{"formula": "Mo3VS2Se6", "sg": "P3m1", "xc": "rev-vdW-DF2", "net magnetization [μB per atom]": 0.02}
{"formula": "KCu2F5", "sg": "C2/c", "xc": "r²SCAN", "net magnetization [μB per atom]": 0.00}
{"formula": "VCuSn4", "sg": "P4/mcc", "xc": "r²SCAN", "net magnetization [μB per atom]": 0.00}
{"formula": "Fe3Ni", "sg": "C2/m", "xc": "LAK", "net magnetization [μB per atom]": 2.23}
{"formula": "Co5Si3", "sg": "Cmmm", "case": "in the unit cell of Co5Ge3", "xc": "v2-sregTM", "net magnetization [μB per atom]": 0.14}
{"formula": "KPbNpCl6", "sg": "P-31c", "xc": "r2SCAN+U", "net magnetization [μB per atom]": 0.44}
{"formula": "Ag3NiCl8", "sg": "C2/m", "xc": "r2SCAN+U+rVV10", "net magnetization [μB per atom]": 0.00}
{"formula": "Sr3ZnIrO6", "sg": "C2/c", "xc": "r²SCAN", "net magnetization [μB per atom]": 0.09}
{"formula": "ScMn2Ga5", "sg": "I4/mmm", "case": "opposite spins on successive (101) layers", "xc": "TM", "net magnetization [μB per atom]": 0.00}
{"formula": "Eu3TaAs3O", "sg": "Pnma", "xc": "r2SCAN+rVV10", "net magnetization [μB per atom]": 2.62}
{"formula": "Mg2ZrAg3", "sg": "P4/mmm", "xc": "r²SCAN", "net magnetization [μB per atom]": 0.00}
{"formula": "TiMnGaC", "sg": "P-6m2", "xc": "WC", "net magnetization [μB per atom]": 0.24}
{"formula": "K3MoO5", "sg": "P4/nmm", "xc": "r2SCAN+U", "net magnetization [μB per atom]": 0.00}
{"formula": "TlAmTe2", "sg": "R-3m", "xc": "r2SCAN+rVV10", "net magnetization [μB per atom]": 0.00}
{"formula": "Be4Ti2O7", "sg": "Cmc21", "xc": "r²SCAN", "net magnetization [μB per atom]": 0.15}
{"formula": "WSb2Se5", "sg": "P-1", "xc": "r2SCAN+rVV10", "net magnetization [μB per atom]": 0.00}
{"formula": "CoPd3", "sg": "P4/mmm", "case": "-1% biaxial strain parallel to (001)", "measured": "unstrained CoPd3 (alloy, Fm-3m): saturation moment per atom 0.85 μB (magnetic induction)", "xc": "r²SCAN", "net magnetization [μB per atom]": 0.73}
{"formula": "L10 MnPd", "sg": "P4/mmm", "xc": "r²SCAN", "net magnetization [μB per atom]": 0.00}
{"formula": "B4CN4", "sg": "P3m1", "xc": "r2SCAN+rVV10", "net magnetization [μB per atom]": 0.00}
{"formula": "NiIrO4", "sg": "Cmmm", "xc": "r²SCAN", "net magnetization [μB per atom]": 0.00}
{"formula": "Hf3Te2", "sg": "I4/mmm", "xc": "vdW-DF-cx", "net magnetization [μB per atom]": 0.00}
{"formula": "Al2BiP", "sg": "I-42d", "xc": "r²SCAN", "net magnetization [μB per atom]": 0.00}
{"formula": "Be3Al2C3", "sg": "P63/mmc", "xc": "r2SCAN+rVV10", "net magnetization [μB per atom]": 0.00}
{"formula": "PbFeMo2O8", "sg": "C2/m", "xc": "r2SCAN+U", "net magnetization [μB per atom]": 0.33}
{"formula": "K4Sc3US8", "sg": "R-3m", "xc": "r²SCAN", "net magnetization [μB per atom]": 0.19}
{"formula": "NaGd(SO4)2", "sg": "P21/m", "xc": "r²SCAN", "net magnetization [μB per atom]": 0.58}
{"formula": "RuPd3Pt4", "sg": "I4/mmm", "xc": "r²SCAN", "net magnetization [μB per atom]": 0.00}
{"formula": "T′-Eu2CuO4", "xc": "r2SCAN+U", "net magnetization [μB per atom]": 0.00}
{"formula": "Fe3Pd3Pt2Ni2", "sg": "Pm", "xc": "WC", "net magnetization [μB per atom]": 1.19}
{"formula": "alpha-cobalt", "sg": "P63/mmc", "case": "-2.4% [1-100] uniaxial strain", "measured": "unstrained Co (P63/mmc): saturation moment per atom 1.715 μB (single crystal, Magnetic balance from -183 degC up)", "xc": "PBEsol+SOC", "net magnetization [μB per atom]": 1.55}
{"formula": "Sn2SiO6", "sg": "Pnnm", "xc": "r2SCAN+rVV10", "net magnetization [μB per atom]": 0.00}
{"formula": "RhCoPt2", "sg": "R-3m", "xc": "HSE06", "remark": "doubtful: the cells may be in different spin or electronic states, so their differences needn't come from the stated change", "net magnetization [μB per atom]": 0.68}